Calculated properties

Compound, Symmetry, Case, Theory, Calculated band gap [eV], expt.
rhombohedral Ti₂CBr₂, No. 166, -, r²SCAN+rVV10, 0.00, -
IFCl2, P-1, -, HISS+SOC, 3.44, -
orthorhombic La₄CuTe₃, No. 65, -, HSE06, 0.00, -
orthorhombic HgPb₂Sn₂Te₅, No. 44, -, r²SCAN+SOC, 0.00, -
monoclinic AgPd₃F₉, No. 15, -, HSE06, 0.47, -
cubic lithium auride, No. 225, spin-unpolarized, HSE06, 0.00, -
monoclinic Na₄Tl₃AgO₈, No. 12, -, HSE06, 2.06, -
columbite-type magnesium niobate, -, -, HSE06, 5.20, "optical gap = 4.2 eV (single crystal, 15 K, optical absorption edge)"